| Compound | Space group | Case | Theory | Volume [Å³/atom] | measured |
|---|---|---|---|---|---|
| CsIrTe2 | R3m | - | r2SCAN+rVV10 | 30.4 | - |
| scheelite-type ScVO4 | - | - | GGA-PBEsol | 10.3 | ScVO4 (I41/amd): volume = 11.72 Å³/atom (diffraction) |
| In3SbSe2 | I4/mmm | +1.6% uniaxial strain along [110] | MACE-MPA-0 (machine-learned potential) | 27.1 | - |
| Sb6SeTe8 | P3m1 | - | r2SCAN+rVV10 | 32.2 | - |
| Ti5Rh4Au | Pmmm | - | r²SCAN | 15.2 | - |
| V2Fe3Ge | P6_3/mmc | - | r²SCAN | 12.9 | - |
| Mg7Ag2Zn2 | Imm2 | - | r²SCAN | 19.9 | - |
| CaPd2As2 | I4/mmm | - | r²SCAN | 18.9 | - |
| CsCuS4 | P-1 | - | r2SCAN+rVV10 | 25.9 | CsCuS4 (P212121): volume = 25.62 Å³/atom (diffraction) |
| NdRu2Ge2 | I4/mmm | - | r²SCAN | 18.3 | - |
| YCoAl5 | P4/mmm | - | r²SCAN | 17.1 | - |
| Ca2CoIr3Ga4 | P-4m2 | - | r²SCAN | 18.0 | - |
| Al5P2AsSb2 | I-4m2 | - | LDA | 23.8 | - |
| La3Cd2Sb3O14 | R-3m | - | r²SCAN | 13.8 | - |
| Zr4InGeN2 | P-6m2 | - | r2SCAN+D3(BJ)-ATM | 16.5 | - |
| B2PAs | I-42d | +0.8% uniaxial strain along [001] | HSE06 | 12.6 | - |
| MgNiPtO4 | Imma | - | r2SCAN+U | 11.1 | - |
| Ti4N | Pm-3m | - | TM | 14.4 | - |
| Ge2BiSbSe5 | R3m | - | r2SCAN+rVV10 | 26.1 | - |
| SrRu2As2 | I4/mmm | - | TPSS | 19.8 | - |
| Ga6PAs5 | C2 | - | HSE06 | 22.5 | - |
| RaSmCdPSe2 | Pnma | - | r2SCAN+rVV10 | 28.4 | - |
| CdZn4S4Se | I-4m2 | - | r2SCAN+D4 | 21.0 | - |
| BaYAl | Cmcm | - | r2SCAN+rVV10 | 37.6 | - |